Calculated properties

crystal  symmetry  functional  remark  result  experiment
RbNaTcCl6  P-31c  r²SCAN+rVV10  -  Vzz at the Cl nucleus 15.4 ×10²¹ V/m²; η of the EFG at Cl 0.09; Cl NQCC (absolute value) 30.5 MHz; highest NQR transition frequency for Cl 15.3 MHz  -
AuAsCO  P21/m  rVV10  -  volume 21.5 Å³/atom  -
ClCuGdO6Se2  P-1  r²SCAN  -  volume 15.4 Å³/atom  volume = 15.25 Å³/atom (diffraction)
Co4Sc3Ta  P4/mmm  r²SCAN  metallic, and in good metals electrons carry most of the heat  K/μ 1.65; longitudinal sound velocity vL 5.48 km s⁻¹; transverse acoustic velocity 3.17 km s⁻¹; average acoustic velocity 3.52 km s⁻¹; ΘD 422 K; glass limit of κ_lat 1.1 W/(m·K)  -